First-principles data

- Nb3Zn4Al3 [#65]: r²SCAN mean atomic volume 15.4 A^3/atom
- ZnTe, biaxially strained by -0.8% in the (001) plane: GGA-PBEsol transverse acoustic velocity v_T in polycrystalline form 2.045 km/s, Debye characteristic temperature from elastic data 224.8 K; vs measured: ZnTe (F-43m): Debye temperature = 225 K (from low-temperature elastic constants, on a single crystal)
- ordered Sc0.5In0.5N [#166]: vdW-DF2 single-crystal elastic constant C33 294.9 GPa, single-crystal elastic constant C44 55.57 GPa, Poisson's ratio (Hill) 0.269, polycrystalline longitudinal sound velocity 6.519 km/s, transverse acoustic velocity v_T in polycrystalline form 3.664 km/s, Debye characteristic temperature from elastic data 513.6 K
- Ba3Zr2Se3S4 [#139]: r²SCAN+rVV10 (remark: without LO-TO splitting) highest phonon wavenumber at q = 0 (without LO–TO splitting) 340 cm-1
- hexagonal Pd2Si: r²SCAN mass per unit volume 9.45 g/cm³, E_hull (compound itself excluded from the hull) -106 meV per atom, cohesive energy (E_coh) 4.97 eV per atom, DOS(E_F) 0.19 per eV per atom; vs measured: density = 9.46 g/cm³ (hexagonal, large cell)
- BaCu9P2 [#139]: r²SCAN mean atomic volume 14.8 A^3/atom
- K2MgF4 [I4/mmm]: HSE06@PBE calculated VBM–CBM gap 8.88 eV
- inverse perovskite Sr3GeO [#62]: r²SCAN+rVV10 E_f -1.64 eV per atom
- AlN, +1% equibiaxial strain in (10-10), other strain components zero: GLLB-SC CBM effective mass 0.31 m_0
- HgMoF3 [#221]: r²SCAN+U net spin moment 0.00 μB per atom
- ordered CuAs0.5P1.5 [#2]: HSE calculated minimum direct energy gap 1.48 eV
- Tb2O2Te [I4/mmm]: r²SCAN+rVV10 mass per unit volume 8.29 g/cm³, E_hull (compound itself excluded from the hull) -157 meV per atom